First-principles data

HgAl2SiAs4 (space group P-42m)
functional: r2SCAN+rVV10
net magnetization: 0.00 μB/atom

Co2HfAl (space group Fm-3m)
functional: r²SCAN
net magnetization: 0.00 μB/atom
measured: saturation moment per atom 0.205 μB

CdAl2SiAs4 (space group I-4)
functional: r²SCAN
net magnetization: 0.00 μB/atom

Cs4CrGeBr12 (space group R-3m), ε_[0001] = +3%, uniaxial
functional: LDA
net magnetization: 0.12 μB/atom

NaGeWO5 (space group C2/c)
functional: r2SCAN+U
net magnetization: 0.00 μB/atom

YFe4Ge2, (100)-oriented film, around 7 angstroms thick, outermost germanium swapped out for tin
functional: BEEF-vdW
net magnetization: 0.75 μB/atom

CrRu2Zn2 (space group I4/mmm)
functional: r²SCAN
net magnetization: 0.20 μB/atom

Fe2PtCu (space group P4/mmm)
functional: r²SCAN
net magnetization: 1.62 μB/atom